[r²SCAN] cubic barium titanate: formation energy = -3.40 eV/atom; vs lab value: BaTiO3 (P4mm): formation enthalpy = -1660 kJ/mol (298 K, Barin's thermochemical tables)
[r2SCAN+rVV10] CdSi4P4Cl2 (P-3m1, trigonal): formation energy = -0.49 eV/atom
[r²SCAN] KSbO2 (C2/c, monoclinic): formation energy = -1.65 eV/atom
[PET-OMAD-S (machine-learned potential)] fluorite-type Ga2Au: formation energy = -0.24 eV/atom
[r²SCAN] USr3KO6 (R-3c, rhombohedral): formation energy = -3.06 eV/atom
[r²SCAN] zircon-type LuPO4 (I41/amd) (remark: doubtful: it includes the strain energy of another functional's geometry): formation energy = -3.31 eV/atom; vs lab value: formation enthalpy = -1956 kJ/mol (powder, 298.15 K, oxide-melt solution calorimetry)
[r²SCAN] ThBa2O4 (I4/mmm, tetragonal): formation energy = -3.32 eV/atom
[r2SCAN+U+rVV10] cubic perovskite cesium manganese chloride: formation energy = -1.98 eV/atom; vs lab value: CsMnCl3 (CsMnCl3-I, rhombohedral, R-3m): formation enthalpy = -228.8 kcal/mol (298 K, solution calorimetry)
[PBEsol] wurtzite ZnS (P63mc) (remark: doubtful: it includes the strain energy of another functional's geometry): formation energy = -0.82 eV/atom; vs lab value: ZnS (sphalerite, F-43m): formation enthalpy = -205.98 kJ/mol (298.15 K)
[r2SCAN0] AlBO3 (aluminum orthoborate) (Pbca, orthorhombic): formation energy = -2.99 eV/atom
[rev-vdW-DF2] K4H3Cl (Pm-3m, cubic): formation energy = -0.71 eV/atom
[r²SCAN] CrVO4-type indium vanadate: formation energy = -2.28 eV/atom